With PBEsol+DMFT, we obtain for Hf4MnGa [P4/mcc] a linear specific heat coefficient γ of 22.764 mJ/(mol K²).
Calculations on a (110)-oriented Ru2CoCuAl2 surface [P4/mmm] (4.1 Å film) with PBEsol+DMFT yield a linear specific heat coefficient γ of 34.350 mJ/(mol K²).
With PBEsol+DMFT, we obtain for FePSe [Immm] (on the lattice of TiPSe) a linear specific heat coefficient γ of 14.520 mJ/(mol K²).
Calculations on NbSe2 [Cm] with PBEsol+DMFT yield a linear specific heat coefficient γ of 7.899 mJ/(mol K²). Experimentally, NbSe2 (P63/mmc) has a Sommerfeld coefficient of 19.08 mJ/(mol K²) (from 0.6 to 10 K, by relaxation calorimetry, on a single crystal).
With PBEsol+DMFT, we obtain for the (001) surface of MnAlSi [P4/nmm] (22.8 Å film) a linear specific heat coefficient γ of 33.51 mJ/(mol K²).
With PBEsol+DMFT, we obtain for MoWAl4 [Cmmm] a linear specific heat coefficient γ of 13.848 mJ/(mol K²).
With PBEsol+DMFT, we obtain for L21 TaCo2Al a linear specific heat coefficient γ of 19.448 mJ/(mol K²).
With PBEsol+DMFT, we obtain for the (110) surface of Co8Al [I4/mmm] (10.5 Å film) a linear specific heat coefficient γ of 242.82 mJ/(mol K²).
With PBEsol+DMFT, we obtain for B20 CrGe (-1.5% uniaxial strain along [111]) a linear specific heat coefficient γ of 12.828 mJ/(mol K²).
With PBEsol+DMFT, we obtain for Nb2Fe3Co [P63/mmc] (at 8 GPa) a linear specific heat coefficient γ of 27.852 mJ/(mol K²).
Calculations on LaCoSnN [P4/nmm] with PBEsol+DMFT yield a linear specific heat coefficient γ of 13.788 mJ/(mol K²).
Calculations on Nb2Au [I4/mcm] with PBEsol+DMFT yield a linear specific heat coefficient γ of 6.768 mJ/(mol K²).
Calculations on Ti2P [P-62m] with PBEsol+DMFT yield a linear specific heat coefficient γ of 7.887 mJ/(mol K²).
With PBEsol+DMFT, we obtain for AlRu [P4/mmm] a linear specific heat coefficient γ of 4.720 mJ/(mol K²).
Calculations on MoCo [P4/mmm] with PBEsol+DMFT yield a linear specific heat coefficient γ of 3.460 mJ/(mol K²).
With PBEsol+DMFT, we obtain for BaZrCo2 [P4/mmm] a linear specific heat coefficient γ of 20.596 mJ/(mol K²).